Computed values

- orthorhombic barium titanate, arsenic substitutional on oxygen (As_O) (next to 2 Ti), 1 out of 24: r2SCAN+rVV10 substitution energy 8.65 eV
- RbNaAgF6 (C2): DFT (r2SCAN) energy above hull (E_hull) 30 meV/atom, cohesive energy of the solid 3.06 eV atom⁻¹, density ρ 3.28 g cm⁻³
- Mo2NpK3O10 (No. 2): DFT (r2SCAN) C44 17.9 GPa, C55 11.0 GPa, C66 14.9 GPa, C14 -2.1 GPa, C15 -4.8 GPa, C16 -0.9 GPa
- ordered BeTe0.5Se0.5 (No. 122): an optimally tuned hybrid with spin-orbit coupling calculated band gap 3.26 eV
- NiMg2LaSr (No. 123): DFT (r2SCAN) unsigned quadrupole coupling constant (QCC) of La 20.0 MHz, highest nuclear quadrupole resonance frequency of lanthanum 4.28 MHz, EFG Vzz (Mg) -2.84 ×10²¹ V/m², EFG asymmetry parameter η at the Mg site 0.38, unsigned quadrupole coupling constant (QCC) of Mg 13.7 MHz, highest nuclear quadrupole resonance frequency of magnesium 3.99 MHz
- Al2GaMg2 (No. 10): PET-OMat-S (machine-learned potential) (remark: doubtful; without LO-TO splitting) highest phonon wavenumber at q = 0 (without LO–TO splitting) 321 cm^-1
- ordered Mg0.25Zn0.25Cd0.5Te (No. 8), +3% equibiaxial strain in (010), other strain components zero: DFT (r2SCAN) (remark: doubtful) static dielectric constant κ 10.7
- Al3Pd2Ca (No. 63): DFT (r2SCAN) volume per atom 18.5 A^3/atom [experimental value: Al3Pd2Ca (P6/mmm): volume 17.88 Å³/atom (293 K, diffraction)]
- melt-quenched amorphous O-In (40 at.% In, balance O), carbon substitutional on oxygen (C_O), site-averaged: hybrid DFT (HSE06) (remark: this method failed its lab check; a learned potential made the glass; only 3 of 6 sites gave a value; often metastable) ε(0/-) − Ev 3.26 eV, Ec − ε(0/-) -1.18 eV, ε(0/2-) − Ev 2.87 eV, Ec − ε(0/2-) -0.80 eV
- RhPd5Te12 (No. 12): r2SCAN+rVV10 DOS at the Fermi level 0.39 per eV per atom
- RhFe4V (No. 65): DFT (r2SCAN) G-modulus 86.8 GPa, Young's modulus E 223 GPa, Poisson's ratio 0.29, density ρ 8.28 g cm⁻³, modulus of hydrostatic compression 173 GPa, universal anisotropy index (5G_V/GR + KV/KR − 6) 0.60
- NaBS2O8 (P2/c): DFT (r2SCAN) wavenumber of the highest-lying longitudinal polar phonon 1422 cm^-1
- tantalum phosphide (No. 109): DFT (r2SCAN) average QTAIM atomic volume of Ta 13.9 Å³, average QTAIM atomic volume of P 17.6 Å³
- ordered In0.4Ga0.2Al0.4As (No. 119): PET-OMAD-S (machine-learned potential) G_VRH 30.28 GPa, E_VRH 77.82 GPa, elastic modulus C11 108.2 GPa, elastic modulus C12 26.34 GPa, elastic modulus C13 46.90 GPa, elastic modulus C33 86.41 GPa
- LaIn0.75Sc0.25O3 (No. 62), configurationally random alloy: DFT (r2SCAN) mixing enthalpy 0.7 meV/atom, Ω (regular solution model) 0.019 eV per shared site, density ρ 6.80 g cm⁻³, relative excess volume V^E/V_Vegard 0.0 %
- Al8Mg3 (No. 12): DFT (r2SCAN) Al 3p orbital occupancy per atom 2.4, occupied Al 3p band center relative to the Fermi level -3.80 eV
- BaMgF4 (Cmcm): DFT (PBEsol) formation energy from the elements -3.68 eV atom⁻¹
- IrNi5 (P-62m), +1.5% biaxial strain in the (0001) plane, other dimensions held: DFT (PBEsol) mean nearest-neighbor separation 2.520 angstrom, shortest bond length from Ni to its first coordination sphere 2.519 angstrom, longest Ni–X distance (X = first-shell neighbor) 2.560 angstrom
- alpha-quartz SiO2 (P3221), vacancy of Si next to interstitial H: DFT (r2SCAN) (remark: v_Si–H_i(-3) may not be converged) ε(2-/3-) − Ev 3.69 eV
- RuCuSr3O6 (No. 15): DFT (PBEsol) calculated band gap 0.00 eV
- beta-strontium orthosilicate(001) slab, Sr termination above O: DFT (r2SCAN) isotropic surface stress f (tensile positive) 0.6 N/m
- Cr3C2(100)/Sc2Te3(001) stack: r2SCAN+rVV10 shortest interfacial contact distance 2.27 angstrom, potential step due to the interface dipole -0.47 eV
- C4H5LiO2 (No. 15): r2SCAN+rVV10 C44 16.6 GPa, C55 12.6 GPa, C66 6.6 GPa, C15 0.7 GPa, C25 1.7 GPa, C35 8.3 GPa
- GaIr2Sc (No. 225), biaxially strained by +2% in the (110) plane: DFT (LDA) wavenumber of the lowest-lying optical phonon at the Brillouin zone centre (negative if imaginary) 146.2 cm^-1
- Hg4BeSe5 (I-4): hybrid DFT (HSE06) calculated band gap 0.62 eV
- ordered K0.75Na0.25TaO3 (No. 229): DFT (r2SCAN) G-modulus 131 GPa, Young's modulus E 324 GPa
- MgCe (No. 123): DFT (r2SCAN) Im ε_inter at ħω = 0.5 eV 39, Im ε_inter at ħω = 0.75 eV 43, Im ε_inter at ħω = 1 eV 41, Im ε_inter at ħω = 1.25 eV 34, Im ε_inter at ħω = 1.5 eV 24, Im ε_inter at ħω = 2 eV 16
- Zn2Pd3CdMg2 (No. 71): HISS calculated band gap 0.00 eV
- ThPbTl2Se4 (No. 10): r2SCAN+rVV10 conduction-band density-of-states effective mass 0.43 m_e, CB effective density of states at 300 K 7e+18 cm^-3, energy difference between the first and second conduction bands 0.07 eV, hole eff. mass 0.33 m_e, mh* (DOS) 0.47 m_e, 300 K effective density of valence-band states NV 8.1e+18 cm^-3
- ZnCa2AsSb (No. 36): hybrid DFT (HSE06) calculated minimum vertical band gap 1.378 eV
- ordered GeSe0.5Te0.5 (No. 8): SCAN calculated largest gap near EF 0.499 eV, calculated HOMO-LUMO gap 0.499 eV
- NiAu2Zn (P4mm): DFT (r2SCAN) bare intraband plasma frequency ħω_p 6.50 eV, smallest principal Drude plasma energy ħω_p 6.23 eV, −Re(ε)/Im(ε) at a wavelength of 633 nm 0.50, solar-weighted absorptance of an optically thick sample 31 %, daylight transmission at 10 nm thickness 30 %, width of the hyperbolic region 0.00 eV